Crystal, Symmetry, Functional, "Estimated Eem (Ce³⁺, 5d→4f) [eV]"
BaSr2SiO5, I4/mcm, "an estimate of Ce³⁺'s light (PBEsol ΔSCF and a learned potential's force constants, scaled to measurement)", 2.58
strontium lutetium oxide, Pnma, "an estimate of Ce³⁺'s light (r2SCAN+U ΔSCF and a learned potential's force constants, scaled to measurement)", 2.32
lithium strontium orthosilicate, Ama2, "an estimate of Ce³⁺'s light (r2SCAN+U ΔSCF and a learned potential's force constants, scaled to measurement)", 3.12
BaAl2Se4, Cccm, "an estimate of Ce³⁺'s light (PBEsol ΔSCF and a learned potential's force constants, scaled to measurement)", 3.16
lanthanum dicyanamide, Cmcm, "an estimate of Ce³⁺'s light (r2SCAN+U ΔSCF and a learned potential's force constants, scaled to measurement)", 3.19
Rb5Gd2Sc3O10, C2/m, "an estimate of Ce³⁺'s light (r2SCAN+U ΔSCF and a learned potential's force constants, scaled to measurement)", 1.62